formula  symmetry  case  theory  remark  static dielectric constant  experiment
CuAl$_5$S$_8$  F-43m  -  DFT (r2SCAN)  -  10.6  -
NiRuF$_6$  R-3  -  r2SCAN+U and HSE06  -  5.2  -
CsRbY2O4  P-6m2  on the lattice of CsRbLa2O4  DFT (r2SCAN)  -  43.9  -
Na$_4$AuBr$_2$Cl  P2/m  -  DFT (r2SCAN)  -  6.9  -
Ca4PbTe5  I4/mmm  -  DFT-PBEsol  doubtful  23.7  -
glaserite-type Na$_3$Fe(PO$_4$)$_2$  -  -  r2SCAN+U and HSE06  -  10.8  -
Mg$_2$GeO$_4$  Cmc2$_1$  lattice fixed to that of Mg$_2$SiO$_4$  DFT (r2SCAN)  -  13.2  -
MgCdZn$_2$Te$_2$Se$_2$  C2  -  DFT (r2SCAN)  -  9.5  -
AuGaSe$_2$  P4$_2$/m  -  r2SCAN and r2SCAN+rVV10  -  6.8  -
pyrite-type GeN$_2$  Pa-3  -  AM05  -  15.4  -
LiGaTi$_2$O$_6$  R3  -  DFT (r2SCAN)  -  29.0  -
CsAcSe$_2$  R-3m  -  DFT (r2SCAN)  -  11.0  -
Sc$_2$S$_2$Te  Immm  (100) plane strained biaxially by +4.5%, remaining dimensions unchanged  DFT (r2SCAN)  -  23.1  -
MgCd2ZnSe4  Cm  -  DFT-PBEsol  doubtful  9.7  -
C6H8CoO4  C2/c  -  r2SCAN+rVV10 and HSE06  -  4.7  -
HoCrTeO$_6$  P-31c  -  r2SCAN+U and HSE06  -  11.9  -
scheelite-type SrMoO$_4$  -  -  r2SCAN+rVV10  -  9.1  static permittivity = 9.49 (ceramic, microwave frequency)
VO$_2$F  Cc  -  DFT (r2SCAN)  -  28.9  -
LiTaN$_2$  I-42d  lattice fixed to that of LiVN$_2$  DFT-PBEsol  -  10.7  -
Zr$_7$O$_{11}$N$_2$  P1  -  DFT (r2SCAN)  -  31.1  -
scheelite SrWO$_4$  I4$_1$/a  -  DFT (r2SCAN)  -  8.7  static permittivity = 8.6 (powder, microwave permittivity measurement)
LiBaOH  P4/nmm  -  DFT (r2SCAN)  -  20.4  -
RbLi2InBr5Cl  P1  at 1 GPa  DFT (r2SCAN)  -  6.6  -
monoclinic FeNbO4  P2/c  -  r2SCAN+U, with HSE06's ε∞  -  29.5  -